Simulation summary

r2SCAN+U predicts that Ca2W3O8 (Cm) has a vibrational entropy (50 K) of 13 J/(mol K), a vibrational entropy (100 K) of 52 J/(mol K), a vibrational entropy (200 K) of 147 J/(mol K), a vibrational entropy (298 K) of 234 J/(mol K), a vibrational entropy (600 K) of 426 J/(mol K) and a vibrational entropy (1000 K) of 585 J/(mol K).

r2SCAN meta-GGA predicts that CsO3 (P2_1/c) has a vibrational entropy (50 K) of 31.2 J/(mol K), a vibrational entropy (100 K) of 69.2 J/(mol K), a vibrational entropy (200 K) of 117.2 J/(mol K), a vibrational entropy (298 K) of 148.4 J/(mol K), a vibrational entropy (600 K) of 208.8 J/(mol K) and a vibrational entropy (1000 K) of 257.2 J/(mol K).

r2SCAN meta-GGA gives Li4OsH6 (R-3c) a vibrational entropy (50 K) of 11 J/(mol K), a vibrational entropy (100 K) of 35 J/(mol K), a vibrational entropy (200 K) of 91 J/(mol K), a vibrational entropy (298 K) of 142 J/(mol K), a vibrational entropy (600 K) of 270 J/(mol K) and a vibrational entropy (1000 K) of 386 J/(mol K).

r2SCAN meta-GGA predicts that Ca2OTe (P4/nmm) has a vibrational entropy (50 K) of 13.6 J/(mol K), a vibrational entropy (100 K) of 41.2 J/(mol K), a vibrational entropy (200 K) of 88.8 J/(mol K), a vibrational entropy (298 K) of 123.2 J/(mol K), a vibrational entropy (600 K) of 189.2 J/(mol K) and a vibrational entropy (1000 K) of 239.6 J/(mol K).

r2SCAN+U gives Mg14ZnFeO16 (Pmmm) a vibrational entropy (50 K) of 6 J/(mol K), a vibrational entropy (100 K) of 54 J/(mol K), a vibrational entropy (200 K) of 256 J/(mol K), a vibrational entropy (298 K) of 467 J/(mol K), a vibrational entropy (600 K) of 944 J/(mol K) and a vibrational entropy (1000 K) of 1331 J/(mol K).

In experiments on CoTiO3 (R-3), the standard entropy is 94.4 J/(mol K) (polycrystal, 298.15 K, heat-pulse calorimetry). r2SCAN+U gives ilmenite-type CoTiO3 a vibrational entropy (50 K) of 3.0 J/(mol K), a vibrational entropy (100 K) of 16.0 J/(mol K), a vibrational entropy (200 K) of 52.5 J/(mol K), a vibrational entropy (298 K) of 86.0 J/(mol K), a vibrational entropy (600 K) of 161.0 J/(mol K) and a vibrational entropy (1000 K) of 221.5 J/(mol K).

r2SCAN meta-GGA gives BaB4O7 (Pmn2_1) a vibrational entropy (50 K) of 6 J/(mol K), a vibrational entropy (100 K) of 25 J/(mol K), a vibrational entropy (200 K) of 73 J/(mol K), a vibrational entropy (298 K) of 125 J/(mol K), a vibrational entropy (600 K) of 266 J/(mol K) and a vibrational entropy (1000 K) of 400 J/(mol K).

r2SCAN meta-GGA gives MgTi4(PO4)6 (R-3) a vibrational entropy (50 K) of 28 J/(mol K), a vibrational entropy (100 K) of 116 J/(mol K), a vibrational entropy (200 K) of 329 J/(mol K), a vibrational entropy (298 K) of 525 J/(mol K), a vibrational entropy (600 K) of 987 J/(mol K) and a vibrational entropy (1000 K) of 1393 J/(mol K).